Q: What does DFT-r2SCAN give for NbO2Br (0 1 0) in Ama2, no. 40?
A: The surface ionization energy (IE) calculated with a semilocal XC functional is 7.44 eV and the CBM depth below vacuum (semi-local functional) is 5.43 eV.

Q: What does DFT-PBEsol give for Li2AlZn in F-43m, no. 216 (1 + 1 superlattice)?
A: The average volume per atom is 14 Å³/atom.

Q: What does MACE-MPA-0 (machine-learned potential) give for alpha-cristobalite SiO2?
A: The average volume per atom is 16 Å³/atom.
Measurements on it find a volume of 14.36 Å³/atom (301 K, diffraction).

Task: estimate the DFT-PBEsol result for MgHgSe2 in R3m, no. 160 (+1% biaxial strain in the (10-10) plane).
Answer: total energy per atom referenced to zero strain 1.060 meV/atom and direction-averaged in-plane stress σip (positive for tension) 0.602 GPa